DFT results

With hybrid DFT (HSE06), we obtain for strontium nickel scandium selenide (SrNiScSe3) (Cmcm) a calculated Eg^dir of 1.09 eV.

With HSE06+D3, we obtain for beta-TeO2 (Pbca) a calculated Eg^dir of 3.34 eV, a density of 5.89 g/cm3 and an E_hull (compound itself excluded from the hull) of -62 meV atom⁻¹. When it is measured, the optical gap is 3.7 eV (optical absorption) and the density is 5.75 g/cm³ (tellurite, X-ray).